Calculated properties

Measurements on GaP (F-43m) find a band gap of 2.24 eV (sphalerite, 298 K). HSE06@PBE predicts that zinc-blende gallium monophosphide (F-43m) has a computed band gap of 2.2 eV.

the study of a defect (r2SCAN+rVV10, against HSE06's band edges) predicts that a hydrogen interstitial in BiCa2I (P63/mmc) has an energy of formation of the defect with the Fermi energy at the gap centre, in the growth limit that favours it of 0.80 eV and a formation energy of H_i⁺ at the VBM of 1.00 eV.

r2SCAN gives Al2Cu4Pd (C2/m) a cell volume per atom of 13 Å3/atom.

r2SCAN gives AlTc3 (Fm-3m) a rigidity modulus of 83 GPa and a Young modulus of 226 GPa.

G0W0 from HSE06 gives F4VZn (I41md) (start: HSE06) a HSE06+G0W0 band gap of 4.72 eV, a smallest same-spin direct gap from G0W0 on top of HSE06 of 4.77 eV, an energy separation between spin-up and spin-down conduction band minima from one-shot GW on HSE06 of 0.00 eV and an energy separation between spin-up and spin-down valence band maxima from one-shot GW on HSE06 of 0.00 eV.

r2SCAN, from the optical spectrum predicts that GeLi3 (R-3m) has a plasma frequency of the Drude term of 5.00 eV.

PBEsol predicts that AlInN3Sc (P3m1) has a wavenumber of the lowest-lying optical phonon at the Brillouin zone centre (negative if imaginary) of 131.4 1/cm, a ⟨ε∞⟩ of 8.195, a polarization-averaged long-wavelength refractive index of 2.863 and a birefringence (ne − no) of 0.000.

In the lab, BaN2Zr (P4/nmm) shows a band gap of 1.97 eV (polycrystal, optical absorption edge). GW (G0W0 from r2SCAN) gives BaN2Zr (P4/nmm) (start: r²SCAN) a computed band gap of 2.2 eV.

MACE-MPA-0 (machine-learned potential) gives Pd3Rh (Pm-3m) a cell volume per atom of 15 Å3/atom.

HSE06 predicts that LuN3W (Pmc21) has a computed Eg (direct) of 2.22 eV.

PBE gives MoNi6Rh2 (Immm) a heat of formation of -0.1 eV/atom.

linear response in r2SCAN gives HfNbSi (Pnma) an EPC constant λ calculated with r2SCAN of 0.32.

PBEsol gives VZr2CN2 (P3m1) a cell volume per atom of 11 Å3/atom.

at 0 K, r2SCAN+rVV10 gives Zn3AsBr3 (Pm) a maximum clamped Pockels coefficient r^S of 5.06 pm/V, a maximum clamped electro-optic figure of merit n³r of 52.4 pm/V and a maximum clamped n³r/ε (ε along the applied field) of 7.01 pm/V.

r2SCAN predicts that GdPbRh2 (Fm-3m) has a rigidity modulus of 40 GPa and a Young modulus of 108 GPa.

r2SCAN+rVV10 gives O3-NaO2Rh (R-3m) a volumetric mass density of 6.18 g/cm^3, a formation energy with respect to competing phases of -83 meV per atom and an atomization energy per atom of 4.55 eV/atom.

r2SCAN gives CaYB8 (Cmmm) a magnetization M of 0.0 μ_B/atom.

an independent-particle absorption spectrum (r2SCAN, shifted to HSE06's gap) predicts that K2VOF5 (I4mm) has a high-frequency dielectric constant ε∞ in the independent-particle approximation of 2.55, an Abbe number (νd) of 34.8, a spread in the absorption edge across light polarizations of 0.44 eV and a computed energy of the absorption threshold above the fundamental gap of 0.54 eV.

In experiments on Ag (Fm-3m), the volume is 17.06 Å³/atom (diffraction). r2SCAN gives Ag (Fm-3m) a cell volume per atom of 17 Å3/atom.

PBEsol predicts that Co3NSe (Fd-3m) has a volumetric mass density of 7.98 g/cm^3 and an electronic density of states at the Fermi level N(EF) of 1.09 per eV per atom.

r2SCAN predicts that AlPtTi (P63/mmc) has a volumetric mass density of 9.75 g/cm^3, a formation energy with respect to competing phases of 9 meV per atom, an atomization energy per atom of 5.64 eV/atom and an electronic density of states at the Fermi level N(EF) of 0.48 per eV per atom.

r2SCAN+rVV10 predicts that CaPbSr (Pnma) has a mh* along the heaviest direction of 1.92 m_0, a vertical energy spacing from the valence band edge to the next band below of 0.42 eV, a minimum interband spacing to the next-higher band over near-edge electron states of 0.31 eV, a minimum energy spacing between the highest and second-highest valence bands near the band edge of 0.19 eV, a heavier-carrier mean m* of 0.41 m_0 and an e–h directional contrast of 71.6.

r2SCAN+rVV10 predicts that Ba2H2KN (P-3m1) has a volumetric mass density of 3.94 g/cm^3 and an atomization energy per atom of 3.05 eV/atom.

PBEsol gives ordered K0.25Li0.75I (Pm-3m) a speed of sound (shear waves, polycrystal) of 1.645 km/s and a Debye temperature (elastic) of 172.8 K.

In the lab, NaTaO3 (Pm-3m) shows a volume of 12.15 Å³/atom (diffraction). PET-OMAD, anharmonic (SCPH), at 300 K, on a structure that the potential relaxed and DFT didn't predicts that cubic NaTaO3 (Pm-3m) (temperature: 300) has a volume at room temperature from SCPH with a machine-learned potential of 12.24 Å3/atom.

Measurements on BAs (F-43m) find a C44 of 149 GPa (cubic, single crystal, 298 K), a Poisson's ratio of 0.22 (cubic), a microindentation hardness of 19 GPa (sphalerite, approximate value) and a Debye temperature of 800 K (zincblende). PBEsol predicts that cubic boron monoarsenide has an elastic constant C44 of 150.0 GPa, a ν_VRH of 0.146, an empirically predicted hardness HV of 19.49 GPa, a longitudinal wave velocity of the polycrystalline aggregate of 7.700 km/s, a speed of sound (shear waves, polycrystal) of 4.957 km/s and a Debye temperature (elastic) of 679.6 K.

Experimentally, KZnF3 (Pm-3m) at ambient pressure has a volume of 13.29 Å³/atom (diffraction). PET-MAD-S 1.6 (machine-learned potential) gives cubic potassium zinc trifluoride (at 6 GPa) a cell volume per atom of 12 Å3/atom.

HSE06 gives NbO5V (Pna21) a magnetization M of 0.0 μ_B/atom.

r2SCAN+rVV10 predicts that Eu2SnF6 (P-3m1) has a cell volume per atom of 16 Å3/atom.

HSE06 gives BiLa3O8PbS3 (Cc) a computed Eg (direct) of 1.44 eV.

DD-r2SCANH with spin-orbit coupling predicts that Br2O2Sr2Zn (I4/mmm) has an offset of the lowest direct gap above the band gap computed with DD-r²SCANH of 1.52 eV.

When HgNa (Cmcm) is measured, the formation enthalpy is -43 kJ/mol (298 K). r2SCAN predicts that HgNa (Cmcm) has a heat of formation of -0.3 eV/atom.